| formula | space group | case | theory | E_vac − E_F [eV] | experiment |
|---|---|---|---|---|---|
| YScAu6 | Pmm2 | (001) surface, ending in 2 Au over Au | r2SCAN | 4.45 | - |
| Rh2Te3 | R-3c, no. 167 | (01-12) surface plane | r2SCAN | 4.70 | - |
| α-Ti | P63/mmc, no. 194 | (0001) surface plane | r2SCAN+rVV10 | 4.62 | work function 4.45 eV ((0001) face) |
| LaAgAs2 | Pbcm, no. 57 | (010) surface plane, outermost layer 4 As, subsurface La | r2SCAN | 5.33 | - |
| CaAuZnSi2 | I-4m2 | (101) surface, ending in half a plane of Ca over Au | r2SCAN | 3.15 | - |
| Au2AgPb | Fm-3m, no. 225 | (111) surface plane | r2SCAN+rVV10 | 4.50 | - |
| Hf6C5O | C2/m, no. 12 | (10-1) surface plane, outermost layer Hf6C5O, subsurface Hf6C5O | r2SCAN | 3.08 | - |
| V2MoPd | - | (110) thin film, approx. thickness 11 Å, Pt instead of the outermost Pd | HSE06 | 4.52 | - |